{"compound": "cubic perovskite CoKF3", "experimental value": "highest zone-centre phonon 423 cm⁻¹ (at room temperature, by infrared reflectivity, on a single crystal)", "method": "r2SCAN+U", "remark": "without LO-TO splitting", "highest-frequency Γ mode without LO–TO splitting [cm-1]": 443}
{"compound": "Sn3Ga3Nb10", "space_group": "Fmm2", "system": "Sn-119 Mossbauer data", "method": "r²SCAN", "mean IS (vs. CaSnO3 or SnO2) [mm/s]": 1.56}
{"compound": "platinum(111) grown on KInTe2(110)", "method": "r2SCAN+rVV10", "smallest cross-interface atomic separation [angstrom]": 2.71, "interface dipole [eV]": 2.95}
{"compound": "WZn2SrN4", "space_group": "I-42m", "system": "p-type conduction", "method": "r2SCAN + SOC", "(S²σ/τ)_max at T = 300 K [×10¹⁰ W/(m K² s)]": 17, "(S²σ/τ)_max at T = 600 K [×10¹⁰ W/(m K² s)]": 54, "(S²σ/τ)_max at T = 900 K [×10¹⁰ W/(m K² s)]": 77}
{"compound": "Cu2BiLaO2Se2", "space_group": "P4mm", "system": "V_Se, site 1a at 0 0 0.48", "method": "r2SCAN with HSE06 band edges", "remark": "further charges may be stable", "charge-state transition level (0/2+) referenced to the VBM [eV]": 0.67, "charge-state transition level (0/2+) under the CBM [eV]": 0.34}
{"compound": "RbKSn2Br6", "space_group": "R3", "method": "r2SCAN + SOC", "valence-band spin splitting [meV]": 29, "valence-band linear Rashba/Dresselhaus spin-splitting coefficient [eV Å]": 0.46, "spin-splitting energy ΔE (CB) [meV]": 160, "spin-splitting parameter α of the conduction band [eV Å]": 1.1}
{"compound": "Rh2YGe2", "space_group": "I4/mmm", "method": "r²SCAN", "magnitude of CQ(Ge) [MHz]": 18.0, "maximum germanium nuclear quadrupole resonance (NQR) frequency [MHz]": 3.00}
{"compound": "TiAg2Cl6", "space_group": "R-3", "system": "on the lattice of Ag2ZrCl6", "method": "GW (G₀W₀@r2SCAN)", "theoretical minimum direct band gap [eV]": 3.223}
{"compound": "AlLuBa2Se5", "space_group": "P-1", "method": "r2SCAN+rVV10", "per-atom electron population of the occupied Ba(5p) states": 6.0, "DOS-weighted average of E − E_VBM over occupied Ba 5p states [eV]": -12.33, "per-atom electron population of the occupied Lu(5d) states": 1.8, "per-atom electron population of the occupied Lu(4f) states": 14, "DOS-weighted average of E − E_VBM over occupied Lu 4f states [eV]": -4.27, "per-atom electron population of the occupied Al(3p) states": 1.8}
{"compound": "orthorhombic CrYO3", "system": "at 300 K", "method": "r2SCAN+U", "a-axis lattice thermal conductivity [W/(m·K)]": 9.6, "b-axis lattice thermal conductivity [W/(m·K)]": 9.3, "κ_lat (c axis) [W/(m·K)]": 9.7}
{"compound": "C5H9N3", "space_group": "P2_12_12_1", "method": "r2SCAN+rVV10", "hole effective mass along [100] [m0]": 3.3, "hole effective mass along [001] [m0]": 6.4, "hole effective mass along b [m0]": 7.0}
{"compound": "ordered Ge0.25Si0.75", "space_group": "R-3", "system": "+1% uniaxial strain along [0001], other dimensions held", "method": "HSE06", "remark": "doubtful", "theoretical minimum direct band gap [eV]": 0.242}